Computed values

rocksalt zirconium(III) nitride was studied in r2SCANh, where its elastic modulus C33 equals 571 GPa, its elastic modulus C44 equals 130 GPa and its elastic modulus C66 equals 130 GPa. Experiment gives ZrN (Fm-3m) a C44 of 138 GPa (rock salt). orthorhombic lanthanum gallium oxide (Pnma, No. 62) was studied in GGA-PBE, where its elastic modulus C33 equals 282 GPa, its elastic modulus C44 equals 87.2 GPa and its elastic modulus C66 equals 94.9 GPa. Within GGA-PBEsol, Nb₄CuSn (I422, No. 97) is found to have an elastic modulus C33 of 294.4 GPa, an elastic modulus C44 of 101.3 GPa, a Poisson's ratio (Voigt–Reuss–Hill average) of 0.302, a vL (polycrystal) of 5.699 km/s, a vt (polycrystal) of 3.033 km/s and a Debye temperature from elastic wave velocities of 388.8 K. Within r²SCAN, CrRu5Si4 (P4/mmm) (remark: not the ground state) is found to have an elastic modulus C33 of 456.9 GPa, an elastic modulus C44 of 93.34 GPa, a maximum site-projected spin moment of 2.709 Bohr magnetons, a Poisson's ratio (Voigt–Reuss–Hill average) of 0.305, a vL (polycrystal) of 6.895 km/s and a vt (polycrystal) of 3.655 km/s. Within GGA-PBEsol, ordered Ir₃In₀.₅Al₀.₅ (P4/mmm, No. 123) is found to have an elastic modulus C33 of 368.1 GPa, an elastic modulus C44 of 148.0 GPa, a Poisson's ratio (Voigt–Reuss–Hill average) of 0.342, a vL (polycrystal) of 4.819 km/s, a vt (polycrystal) of 2.362 km/s and a Debye temperature from elastic wave velocities of 323.2 K. Within GGA-PBEsol, BaCuPS₄ (I4̄, No. 82) is found to have an elastic modulus C33 of 32.80 GPa, an elastic modulus C44 of 9.35 GPa, a Poisson's ratio (Voigt–Reuss–Hill average) of 0.358, a vL (polycrystal) of 3.853 km/s, a vt (polycrystal) of 1.811 km/s and a Debye temperature from elastic wave velocities of 207.1 K. Within r2SCAN0, CaTi2O4-type magnesium chromite is found to have an elastic modulus C33 of 412 GPa, an elastic modulus C44 of 147 GPa and an elastic modulus C66 of 132 GPa. Within GGA-PBEsol, NaLaHf₂O₆ (R3, No. 146) is found to have an elastic modulus C33 of 191.3 GPa, an elastic modulus C44 of 68.34 GPa, a Poisson's ratio (Voigt–Reuss–Hill average) of 0.288, a vL (polycrystal) of 5.601 km/s, a vt (polycrystal) of 3.057 km/s and a Debye temperature from elastic wave velocities of 429.5 K. CeRu₄Sb₁₂ (Im3̄, No. 204) was studied in r2SCAN+D3, where its elastic modulus C33 equals 219 GPa, its elastic modulus C44 equals 49.6 GPa and its elastic modulus C66 equals 49.6 GPa. FeCuP (P4/nmm, No. 129) was studied in GGA-PBEsol, where its elastic modulus C33 equals 364.7 GPa, its elastic modulus C44 equals 18.95 GPa and its Poisson's ratio (Voigt–Reuss–Hill average) equals 0.374. PbGe2Si5 (P3m1) was studied in DFT-LDA, where its elastic modulus C33 equals 160.7 GPa, its elastic modulus C44 equals 37.97 GPa, its Poisson's ratio (Voigt–Reuss–Hill average) equals 0.274, its vL (polycrystal) equals 5.317 km/s, its vt (polycrystal) equals 2.968 km/s and its Debye temperature from elastic wave velocities equals 352.1 K. Within HSEsol, YbTe (Fm-3m) is found to have an elastic modulus C33 of 104 GPa, an elastic modulus C44 of 20.5 GPa and an elastic modulus C66 of 20.5 GPa. Within HSE, CaPb2S3 (P-3m1) is found to have an elastic modulus C33 of 93.95 GPa, an elastic modulus C44 of 45.84 GPa, a Poisson's ratio (Voigt–Reuss–Hill average) of 0.255, a vL (polycrystal) of 4.171 km/s, a vt (polycrystal) of 2.392 km/s and a Debye temperature from elastic wave velocities of 268.5 K. Within optB88-vdW, Ba₂AuP (R3m, No. 160) is found to have an elastic modulus C33 of 56.51 GPa, an elastic modulus C44 of 20.03 GPa, a Poisson's ratio (Voigt–Reuss–Hill average) of 0.311, a vL (polycrystal) of 3.029 km/s, a vt (polycrystal) of 1.585 km/s and a Debye temperature from elastic wave velocities of 160.4 K. Within PBE+D3, rock-salt CaTe (Fm-3m) is found to have an elastic modulus C33 of 99.3 GPa, an elastic modulus C44 of 18.7 GPa and an elastic modulus C66 of 18.7 GPa. Within GGA-PBEsol, Co₄Al₃Sn (P4/mmm, No. 123) is found to have an elastic modulus C33 of 271.9 GPa, an elastic modulus C44 of 95.76 GPa, a Poisson's ratio (Voigt–Reuss–Hill average) of 0.284, a vL (polycrystal) of 6.434 km/s, a vt (polycrystal) of 3.533 km/s and a Debye temperature from elastic wave velocities of 510.5 K. ordered CoGa₀.₇₅Al₀.₂₅ (R3̄m, No. 166) was studied in GGA-PBEsol, where its elastic modulus C33 equals 378.6 GPa, its elastic modulus C44 equals 75.33 GPa, its Poisson's ratio (Voigt–Reuss–Hill average) equals 0.309, its vL (polycrystal) equals 6.070 km/s, its vt (polycrystal) equals 3.190 km/s and its Debye temperature from elastic wave velocities equals 472.0 K. Within r2SCAN+rVV10, zincochromite (zinc chromite) is found to have an elastic modulus C33 of 282 GPa, an elastic modulus C44 of 88.7 GPa and an elastic modulus C66 of 88.7 GPa. Within HSE, MgY₂ScP (P4/mmm, No. 123) is found to have an elastic modulus C33 of 145.3 GPa, an elastic modulus C44 of 33.54 GPa, a Poisson's ratio (Voigt–Reuss–Hill average) of 0.220, a vL (polycrystal) of 5.984 km/s, a vt (polycrystal) of 3.587 km/s and a Debye temperature from elastic wave velocities of 388.5 K. Within rVV10, face-centered cubic elemental lead is found to have an elastic modulus C33 of 48.9 GPa, an elastic modulus C44 of 17.4 GPa and an elastic modulus C66 of 17.4 GPa. When it is measured, the C44 is 14.9 GPa (single crystal, 300 K). half-Heusler ErPdBi was studied in GGA-PBE, where its elastic modulus C33 equals 127 GPa, its elastic modulus C44 equals 39.8 GPa and its elastic modulus C66 equals 39.8 GPa. Within GGA-PBEsol, Co₂AgAl₃ (P4/mmm, No. 123) is found to have an elastic modulus C33 of 160.0 GPa, an elastic modulus C44 of 86.46 GPa, an intraband plasma frequency ωp (isotropic average) of 4.435 eV, an intraband plasma frequency ωp (E ∥ ab) of 4.191 eV, a Drude plasma frequency for light polarized along c of 4.887 eV and a (ρλ)_avg over directions of 12.34 10⁻¹⁶ Ω m². CaZn₂Ga₃ (P6/mmm, No. 191) was studied in GGA-PBEsol, where its elastic modulus C33 equals 136.6 GPa, its elastic modulus C44 equals 12.38 GPa, its intraband plasma frequency ωp (isotropic average) equals 7.548 eV, its intraband plasma frequency ωp (E ∥ ab) equals 7.466 eV, its Drude plasma frequency for light polarized along c equals 7.709 eV and its (ρλ)_avg over directions equals 9.617 10⁻¹⁶ Ω m². Within GGA-PBEsol, HfZrW2Ge2 (I4mm) is found to have an elastic modulus C33 of 342.4 GPa, an elastic modulus C44 of 69.13 GPa and a Poisson's ratio (Voigt–Reuss–Hill average) of 0.386.